{"compound": "AlCoNi2Se4", "space_group": "P1, No. 1", "method": "DFT (r2SCAN)", "net spin moment [μ_B/atom]": 0.0}
{"compound": "VCaH4", "space_group": "P4/mmm, No. 123", "method": "DFT (r2SCAN)", "theoretical density [g/cm^3]": 2.84, "signed distance to the hull of all other phases (positive above) [meV atom⁻¹]": 106, "atomization energy per atom [eV per atom]": 3.05, "Fermi-level density of states [per eV per atom]": 0.17}
{"compound": "CoBa2SbO6", "space_group": "P63mc, No. 186", "method": "r2SCAN+U", "calculated band-gap energy [eV]": 2.7}
{"compound": "PbAs2O6", "space_group": "P-31m, No. 162", "method": "DFT-PBEsol", "effective mass of electrons [m_e]": 0.35}
{"compound": "cubic V2ZrO7", "space_group": "Pa-3, No. 205", "method": "DFT (r2SCAN)", "volume per atom [Å³ per atom]": 18}
{"compound": "NbTiB2Cl2", "space_group": "P3m1, No. 156", "system": "wavelength: 633, thickness: 10", "method": "DFT-PBEsol", "C*": 12, "α_sol (flat surface) [%]": 52, "visible light transmittance of a film 10 nm thick [%]": 46, "width of the photon-energy interval showing hyperbolic behaviour [eV]": 0.28, "polarization contrast in reflectance at 633 nm [points]": 2}
{"compound": "AlScN2", "space_group": "C2/m, No. 12", "method": "DFT-PBEsol", "effective mass of electrons [m_e]": 0.53}
{"compound": "Mo2AlKO8", "space_group": "P-3m1, No. 164", "method": "G0W0@r2SCAN, before the exciton", "calculated QP gap Eg (G₀W₀, no e–h interaction) [eV]": 6.78}
{"compound": "CrFeNaF6", "space_group": "P1, No. 1", "method": "DFT-PBE", "formation energy [eV per atom]": -2.4}
{"compound": "PbSb2O6-type CaSb2O6", "space_group": "P-31m", "method": "DFT-PBEsol", "remark": "without LO-TO splitting", "highest phonon wavenumber at q = 0 (without LO–TO splitting) [cm-1]": 648}
{"compound": "RuSi2P2", "space_group": "Cc", "method": "DFT (r2SCAN)", "remark": "without LO-TO splitting", "highest phonon wavenumber at q = 0 (without LO–TO splitting) [cm-1]": 527}
{"compound": "RbNbMo2S3", "space_group": "P21/m", "method": "DFT-PBE", "net spin moment [μ_B/atom]": 0.0}
{"compound": "MgCuBi", "space_group": "F-43m", "system": "on the lattice of MgCuSn", "method": "DFT (r2SCAN)", "calculated band-gap energy [eV]": 0.0}
{"compound": "Sb2Se2Te", "system": "sheet, bilayer, one layer rotated by 180°, Se directly above Te", "method": "PET-OMAD-S+D3(BJ) (machine-learned potential)", "bilayer binding energy [J m-2]": 0.653}
{"compound": "FeTc2Ge", "space_group": "Fm-3m, No. 225", "method": "r2SCAN, from the Fermi surface", "mean intraband plasma frequency [eV]": 4.51}
{"compound": "Tl2Au3NaAs2", "space_group": "R3m, No. 160", "method": "r2SCAN+rVV10", "G-modulus [GPa]": 10, "Young's modulus E [GPa]": 27}
{"compound": "WTaGe4", "space_group": "P4/mmm, No. 123", "method": "DFT (r2SCAN)", "remark": "without LO-TO splitting", "highest phonon wavenumber at q = 0 (without LO–TO splitting) [cm-1]": 256}
{"compound": "CsKO", "space_group": "F-43m", "method": "r2SCAN+rVV10", "formation energy [eV per atom]": -1.1}
{"compound": "MoAsBr", "system": "S-for-Br substitution (S_Br) in a sheet, on 1 of 12 sublattice sites", "method": "DFT-PBEsol", "unit-cell edge length a [Å]": 3.248, "thickness between the outermost atoms [Å]": 3.594, "mean distance between the dopant and its 3 nearest neighbours [Å]": 2.351, "areal strain based on area per atom [%]": 0.386}
{"compound": "Ga2Tl2Sb2O7", "space_group": "P-3m1, No. 164", "method": "DFT (r2SCAN)", "formation energy [eV per atom]": -1.5}
{"compound": "Pt", "system": "under biaxial strain of +1.2% in the (001) plane", "method": "MACE-MPA-0 (machine-learned potential)", "volume per atom [Å³ per atom]": 16, "observed": "unstrained Pt (Fm-3m): volume = 15.08 Å³/atom (diffraction)"}
{"compound": "ZnSeO4", "space_group": "Cmcm, No. 63", "method": "hybrid DFT (HSE06)", "calculated band-gap energy [eV]": 4.2}
{"compound": "ZnAl2", "space_group": "P-3m1", "method": "isotropic Eliashberg theory in PBEsol", "isotropic Eliashberg Tc [K]": 1.5}
{"compound": "AlCuTi5C3", "space_group": "R3m, No. 160", "method": "DFT (r2SCAN)", "volume per atom [Å³ per atom]": 13}
{"compound": "Pd2Ca5", "space_group": "C2/c, No. 15", "method": "DFT (r2SCAN)", "formation energy [eV per atom]": -0.5}
{"compound": "Ti2CF2", "space_group": "P-3m1, No. 164", "method": "DFT-PBEsol", "theoretical density [g/cm^3]": 4.05, "Fermi-level density of states [per eV per atom]": 0.40}
{"compound": "VTiLiO4", "space_group": "Cmc21, No. 36", "method": "r2SCAN+U", "highest magnetic moment on any atom [Bohr magnetons]": 1.47, "net magnetization [T]": 0.00, "min(E_non-FM) − EFM [meV per magnetic atom]": -1}
{"compound": "NaCuSi", "space_group": "P63/mmc", "method": "DFT-PBEsol", "remark": "without LO-TO splitting", "highest phonon wavenumber at q = 0 (without LO–TO splitting) [cm-1]": 352}
{"compound": "PbIn4AgNa", "space_group": "P4/mmm, No. 123", "method": "anisotropic Eliashberg theory in PBEsol", "superconducting critical temperature Tc (anisotropic Migdal–Eliashberg) [K]": 3.3}
{"compound": "MoC/HfO2 (2.2 nm)/SiO2 (1 nm) with 2 Y in the cap plane and 4 Ta in the contact plane", "method": "DFT-PBE", "work per unit area to separate the interface into two free surfaces [J m-2]": 4.95}
{"compound": "Mo2Ag2O7", "space_group": "P21/c, No. 14", "method": "r2SCAN+rVV10", "theoretical density [g/cm^3]": 5.93, "signed distance to the hull of all other phases (positive above) [meV atom⁻¹]": 40, "atomization energy per atom [eV per atom]": 5.06}
{"compound": "SnGeBi4Se8", "space_group": "Cm", "system": "sheet, 1 layer", "method": "r2SCAN+D3(BJ)", "cleavage energy Ecl [J m-2]": 0.3}